Calculated properties

According to r2SCAN, harmonic, B21O24N5 [R32] (remark: relaxed again to a c axis 10% shorter than its try's) has an upper-to-lower edge frequency ratio of the lowest phonon band gap (r2SCAN, 1 if no gap) of 1.05, an E_ZPE (r2SCAN) of 137.5 meV atom⁻¹ and an entropy of lattice vibrations at 298 K at the r2SCAN level of 615 J/(mol K).

According to PBEsol+DMFT at 600 K, paramagnetic, orthorhombic CaVO3 [Pnma] (double counting: following, bands: pbesol, kelvin: 600) has a band gap of the paramagnetic state from DMFT of 0.0 eV, an effective mass enhancement from dynamical mean-field theory of 1.72, a Sommerfeld coefficient γ per formula unit from DMFT of 9.7 mJ/(mol K²), a largest screened local moment along one axis from paramagnetic DMFT of 0.45 μ_B and a largest equal-time local moment ⟨m_z²⟩^(1/2) from dynamical mean-field theory (DMFT) of 1.57 μ_B. Measurements on CaVO3 (Pnma) find a Sommerfeld coefficient of 9.25 mJ/(mol K²) (below 20 K, by heat-pulse calorimetry, on a polycrystal).

According to PBEsol+DMFT, Ir6Co2Rh [Immm] has a γ of 29.457 mJ/(mol K²).

According to r2SCAN, Ca2MgIn2 [P4/mbm] has an energy above the ground-state hull of 66 meV atom⁻¹, a cohesive energy (E_coh) of 2.55 eV atom⁻¹, a density of states at the Fermi level of 0.55 per eV per atom, a bare linear specific-heat coefficient γb of 6.45 mJ/(mol K²) and a ρ_calc of 3.79 g cm⁻³.

According to r2SCAN, NiSc [Pnma] has an energy above the ground-state hull of 20 meV atom⁻¹, a cohesive energy (E_coh) of 4.79 eV atom⁻¹, a density of states at the Fermi level of 0.70 per eV per atom, a bare linear specific-heat coefficient γb of 3.28 mJ/(mol K²) and a ρ_calc of 5.28 g cm⁻³.

According to r2SCAN, Ti [R-3m] has an energy above the ground-state hull of 49 meV atom⁻¹, a cohesive energy (E_coh) of 4.64 eV atom⁻¹, a density of states at the Fermi level of 1.03 per eV per atom, a bare linear specific-heat coefficient γb of 2.43 mJ/(mol K²) and a ρ_calc of 4.58 g cm⁻³. Experimentally, Ti (P63/mmc) has a cohesive energy of 4.85 eV per atom (0 K) and a density of 4540 kg/m³ (at STP). Experimentally, Ti (α, A3, P63/mmc) has a Sommerfeld coefficient of 3.3 mJ/(mol K²).

At the r2SCAN level, ZrTaW [Imma] shows an energy above the ground-state hull of 13 meV atom⁻¹, a cohesive energy (E_coh) of 7.26 eV atom⁻¹, a density of states at the Fermi level of 1.14 per eV per atom, a bare linear specific-heat coefficient γb of 8.07 mJ/(mol K²), a ρ_calc of 13.08 g cm⁻³ and a spin-orbit-corrected formation energy per atom of -0.056 eV atom⁻¹.

According to r2SCAN+U, rutile-type CoF2 has a phonon entropy at 50 K of 4.2 J/(mol K), a phonon entropy at 100 K of 17.7 J/(mol K), a phonon entropy at 200 K of 47.1 J/(mol K), a phonon entropy at 298 K of 70.8 J/(mol K), a phonon entropy at 600 K of 118.8 J/(mol K) and a phonon entropy at 1000 K of 156.0 J/(mol K). Measurements on it find a standard entropy of 19.59 cal/(mol K) (rutile, 298 K).

At the PET-OMat, harmonic, on a structure that the potential relaxed and DFT didn't level, NiMg3Sb [Pbam] shows an edge ratio ν_high/ν_low of the lowest-lying vibrational band gap predicted by an ML potential (1 for a gapless spectrum) of 1, an EZP (ML potential) of 30.9 meV atom⁻¹ and a vibrational entropy at 298 K from a machine-learning potential of 169.0 J/(mol K).

At the r2SCAN level, InPd6As [P4/mmm] shows an energy above the ground-state hull of 107 meV atom⁻¹, a cohesive energy (E_coh) of 4.09 eV atom⁻¹, a density of states at the Fermi level of 0.29 per eV per atom, a bare linear specific-heat coefficient γb of 5.60 mJ/(mol K²) and a ρ_calc of 11.09 g cm⁻³.

According to r2SCAN, BiAuMg4 [P4/mmm] has an energy above the ground-state hull of 19 meV atom⁻¹, a cohesive energy (E_coh) of 2.48 eV atom⁻¹, a density of states at the Fermi level of 0.32 per eV per atom, a bare linear specific-heat coefficient γb of 4.50 mJ/(mol K²), a ρ_calc of 5.69 g cm⁻³ and a spin-orbit-corrected formation energy per atom of -0.389 eV atom⁻¹.

At the r2SCAN level, PuEuF6 [Fm-3m] shows an energy above the ground-state hull of 112 meV atom⁻¹, a cohesive energy (E_coh) of 5.34 eV atom⁻¹, a density of states at the Fermi level of 0.75 per eV per atom, a bare linear specific-heat coefficient γb of 14.16 mJ/(mol K²), a ρ_calc of 4.52 g cm⁻³ and a spin-orbit-corrected formation energy per atom of -3.985 eV atom⁻¹.

According to r2SCAN+rVV10, melt-quenched amorphous Nb0.39Si0.37Ge0.24O2.2 (remark: a learned potential made the glass; the cells have voids) has a vibrational entropy at 300 K of 2.14 k_B per atom and an energy of zero-point motion of 85.2 meV atom⁻¹.

According to r2SCAN, LaNi2Pt3 [P6/mmm] has an energy above the ground-state hull of 0.0 meV atom⁻¹, a cohesive energy (E_coh) of 5.76 eV atom⁻¹, a density of states at the Fermi level of 0.76 per eV per atom, a bare linear specific-heat coefficient γb of 10.74 mJ/(mol K²), a ρ_calc of 13.84 g cm⁻³ and a spin-orbit-corrected formation energy per atom of -0.704 eV atom⁻¹.

At the r2SCAN level, PtSeCl [P4_2/mmc] shows an energy above the ground-state hull of 0.0 meV atom⁻¹, a cohesive energy (E_coh) of 3.71 eV atom⁻¹, a density of states at the Fermi level of 0.20 per eV per atom, a bare linear specific-heat coefficient γb of 1.38 mJ/(mol K²), a ρ_calc of 7.29 g cm⁻³ and a spin-orbit-corrected formation energy per atom of -0.526 eV atom⁻¹.

According to r2SCAN, CoEuOS [P6_3mc] has a phonon entropy at 50 K of 12.0 J/(mol K), a phonon entropy at 100 K of 36.8 J/(mol K), a phonon entropy at 200 K of 81.6 J/(mol K), a phonon entropy at 298 K of 115.2 J/(mol K), a phonon entropy at 600 K of 180.0 J/(mol K) and a phonon entropy at 1000 K of 230.0 J/(mol K).